Calculated properties

- Sc₃HfIn₄ [Pmma]: DFT-r2SCAN distance between the nearest scandium and indium atoms 3.10 angstrom, distance between the nearest hafnium and indium atoms 3.13 angstrom
- Cu₂MgSiS₃Te [Cm]: r2SCAN+rVV10 volume 20.3 Å3/atom
- Mn₃CoSi₄ [R3]: DFT-r2SCAN rigidity modulus 106 GPa, Young modulus 268 GPa, transverse contraction ratio 0.26, ρ_calc 6.07 g/cm3, bulk modulus 187 GPa, universal anisotropy index (5G_V/G_R + K_V/K_R − 6) 0.06
- Y₃Zn₂Ga [P-3m1]: BEEF-vdW formation enthalpy -0.47 eV atom⁻¹
- RbPb2NpI8 [P2/m]: r2SCAN+U magnetic moment 0.33 μB/atom
- AgNCO [P21/m]: r2SCAN+D3(BJ) a-axis lattice constant 3.295 angstrom, unit cell dimension b 6.150 angstrom, cell length c 5.610 angstrom, ρ_calc 4.384 g/cm3, average distance from each atom to its closest neighbor 1.422 angstrom [experimental value: a = 5.474, b = 6.378, c = 3.417 Å (neutron powder diffraction, on the paper's own axes), density 4 g/cm³ (293 K)]
- Mn₃Pt₅ [Cmmm]: DFT-r2SCAN volume 14.8 Å3/atom
- Ca₂NiN₂ [I4/mmm]: DFT-HSE06 high-frequency dielectric constant 5.86, refraction index 2.42, linear birefringence 0.472, reflectance in the transparent region below the gap 0.172, electronic polarisability 11.3 Å³ per formula unit